Computed values

Crystal	Symmetry	Case	Theory	Remark	Result	experiment
BiTiSbO6	P-31c	-	DD-r2SCANH with spin-orbit coupling	-	computed band gap 3.29 eV	-
H-LaBO3	P21/m	-	r2SCAN meta-GGA	-	crystallographic density D_x 5.11 g/cm^3; E_compound − E_competing phases 16 meV/atom; cohesive energy 7.06 eV per atom	density = 5.12 g/cm³ (high-temperature monoclinic, X-ray density)
beta-Cu2P2O7	C2/m	-	DFT (PBEsol)	-	cell volume per atom 11.1 Å^3/atom	volume = 10.91 Å³/atom (diffraction)
HfMnAs2	Pnnm	-	r2SCAN meta-GGA	-	maximum magnetic moment on an individual atom 4.06 Bohr magnetons; magnetisation μ_0M 0.63 T; modulus of the electron spin polarization P(E_F) 10 %; magnetic energy difference ΔE = E_other − E_FM (lowest-energy other order) 8 meV per magnetic atom	-
wurtzite BP	-	-	DFT (PBEsol)	without LO-TO splitting	ω_max(Γ) 807 cm^-1	BP (zinc blende, F-43m): highest zone-centre phonon = 794 cm⁻¹ (300 K, Raman scattering)
TaNbC2	P4/mmm	-	DFT (PBEsol)	-	crystallographic density D_x 11.26 g/cm^3; nearest-neighbor distance averaged over all atoms 2.223 Å; mean nearest-neighbour (NN) distance of tantalum for a coordination number of 6 2.223 Å; mean nearest-neighbour (NN) distance of niobium for a coordination number of 6 2.223 Å	-
Ti7NbC4	R3m	-1.2% biaxial strain in the (10-10) plane	GFN1-xTB (tight binding)	-	cell volume per atom 11.8 Å^3/atom	-
SiPt	Pmma	-	WC	doubtful	avg. Fermi velocity v_F 6.311 10⁵ m/s	-